Computed values

r2SCAN+D3(BJ) gives In2GaTe2S (No. 99) (under 1 GPa) a unit cell dimension a of 3.663 Å, a c of 12.33 Å, a ρ of 5.886 g/cm^3, a mean nearest-neighbour distance of 2.824 Å, a distance from tellurium to the closest atom in its first coordination shell of 2.814 Å and a d_max from Te to its first coordination shell of 3.051 Å. r²SCAN gives BaAlAsPO8 (P3m1) a unit cell dimension a of 5.190 Å, a c of 7.286 Å, a ρ of 3.890 g/cm^3, a mean nearest-neighbour distance of 1.728 Å, a distance from arsenic to the closest atom in its first coordination shell of 1.662 Å and a d_max from As to its first coordination shell of 1.673 Å. r2SCAN+D3(BJ) predicts that AlClBr2 (No. 1) has a unit cell dimension a of 6.146 Å, a unit-cell edge length b of 6.223 Å, a c of 6.504 Å, a ρ of 3.595 g/cm^3, a mean nearest-neighbour distance of 2.411 Å and a Br–neighbour distance averaged over the 2 closest atoms of 2.490 Å. r²SCAN predicts that BaSr2InO (No. 123) has a unit cell dimension a of 5.202 Å, a c of 5.518 Å, a ρ of 4.931 g/cm^3 and a mean nearest-neighbour distance of 2.848 Å. PBEsol gives a substitutional Mg impurity at the In site (Mg_In) in CaInGaF6 (No. 149) (16.7% Mg doping) a unit cell dimension a of 5.657 Å, a c of 5.224 Å, a ⟨dNN⟩ (dopant site, 6-fold coordination) of 2.182 Å and a relative change in volume per atom of -6.895 %. PBEsol predicts that MgCrSi4O10 (No. 130) has a unit cell dimension a of 7.224 Å, a c of 14.76 Å, a ρ of 3.006 g/cm^3 and a mean nearest-neighbour distance of 1.671 Å. r²SCAN predicts that Ru4CoPtAl6 (No. 123) has a unit cell dimension a of 2.983 Å, a c of 17.69 Å, a ρ of 8.652 g/cm^3, a mean nearest-neighbour distance of 2.549 Å, a distance from platinum to the closest atom in its first coordination shell of 2.666 Å and a d_max from Pt to its first coordination shell of 2.994 Å. r²SCAN gives PbTa2O6 (No. 123) (+2.25% axial strain in the [001] direction) a unit cell dimension a of 3.923 Å, a c of 8.190 Å, a ρ of 8.764 g/cm^3, a mean nearest-neighbour distance of 2.067 Å, a distance from lead to the closest atom in its first coordination shell of 2.774 Å and a d_max from Pb to its first coordination shell of 2.778 Å. r2SCAN+D3(BJ) predicts that a substitutional Bi impurity at the Sb site (Bi_Sb) (3-fold site) in Sb2AsSe2 (No. 12) (1 out of 12) has a unit cell dimension a of 11.12 Å, a unit-cell edge length b of 4.043 Å, a c of 12.91 Å, a ⟨dNN⟩ (dopant site, 3-fold coordination) of 2.783 Å and a relative change in volume per atom of 0.217 %. HSE06 predicts that CsK2RbAu2P2 (No. 6) (ε_biax = -1% in the (001) plane) has a unit cell dimension a of 6.263 Å, a unit-cell edge length b of 6.429 Å, a c of 6.490 Å, a ρ of 5.003 g/cm^3, a mean nearest-neighbour distance of 2.914 Å and a distance from rubidium to the closest atom in its first coordination shell of 3.453 Å. r²SCAN predicts that Mg2ZrSnO6 (No. 146) has a unit cell dimension a of 5.260 Å, a c of 14.18 Å, a ρ of 5.200 g/cm^3 and a mean nearest-neighbour distance of 2.040 Å. r²SCAN gives LaZn3Al (I4mm) (-0.8% uniaxial strain along [110]) a unit cell dimension a of 4.329 Å, a c of 10.48 Å, a ρ of 6.121 g/cm^3, a mean nearest-neighbour distance of 2.685 Å, a distance from aluminum to the closest atom in its first coordination shell of 2.517 Å and a d_max from Al to its first coordination shell of 2.567 Å. r²SCAN gives LiClF4 (I-4) a unit cell dimension a of 6.088 Å, a c of 4.665 Å, a ρ of 2.274 g/cm^3, a mean nearest-neighbour distance of 1.825 Å and a Cl–neighbour distance averaged over the 4 closest atoms of 1.814 Å. r²SCAN gives V5Ga2Si (No. 69) a unit cell dimension a of 8.921 Å, a unit-cell edge length b of 8.921 Å and a c of 10.91 Å. r²SCAN gives RbInS2 (No. 15) a unit cell dimension a of 11.192 Å, a unit-cell edge length b of 11.192 Å, a c of 15.739 Å and a unit-cell angle β of 100.24 °. In experiments on it, a = 11.065, b = 11.064, c = 15.58 Å (single crystal, 153 K, single-crystal X-ray diffraction, on the paper's own axes). r2SCAN0 predicts that calcite CaCO3 (R-3c) has a unit cell dimension a of 4.980 Å and a c of 16.955 Å. When it is measured, a = 4.984, c = 17.038 Å (diffraction).